Task: estimate the HSE result for orthorhombic ScNbO4 (Cmmm) (uniaxial strain ε = -0.8% along [100]).
Answer: electron effective mass 0.87 m_e

Task: estimate the SCAN result for K2Na2SiO4 (C2/m).
Answer: electron effective mass 0.40 m_e

Task: estimate the r²SCAN result for trigonal AcGa(PO4)2 (P-3).
Answer: electron effective mass 0.46 m_e

Q: What does r²SCAN+rVV10 give for tetragonal K2MnSnTe4 (I-42m)?
A: The electron effective mass is 0.44 m_e.

Q: What does r²SCAN give for monoclinic SrGaNbO5 (C2/c)?
A: The electron effective mass is 1.10 m_e.

Task: estimate the HSE result for triclinic Au4SnGe3As4 (P1).
Answer: electron effective mass 0.13 m_e

Q: What does rVV10 give for LuClI2 (P21/m) (remark: doubtful)?
A: The electron effective mass is 0.85 m_e.

Q: What does r²SCAN give for monoclinic Ca2SiS4 (P21/m)?
A: The electron effective mass is 0.64 m_e.

Q: What does r²SCAN give for triclinic K3ReO2(CN)4 (P-1)?
A: The electron effective mass is 12.00 m_e.

Task: estimate the r²SCAN+rVV10 result for Sr2AuBi (Fm-3m).
Answer: electron effective mass 0.15 m_e

Task: estimate the r²SCAN+U result for trigonal NiGeSbO6 (P-31c).
Answer: electron effective mass 6.00 m_e

Task: estimate the DFT-LDA result for hexagonal ZnTe (P63mc).
Answer: electron effective mass 0.08 m_e
In experiments on ZnTe (F-43m), the electron mass is 0.13 m_e.

Q: What does HSEsol give for rhombohedral CsNa2P (R-3m)?
A: The electron effective mass is 0.16 m_e.

Q: What does r²SCAN give for Cu2CdGeSeS3 (P1)?
A: The electron effective mass is 0.12 m_e.

Q: What does r²SCAN give for tetragonal Zn4TeSe2S (I-42m)?
A: The electron effective mass is 0.15 m_e.

Task: estimate the r²SCAN+rVV10 result for C6H14Cl4N4 (Pnnm).
Answer: electron effective mass 13.00 m_e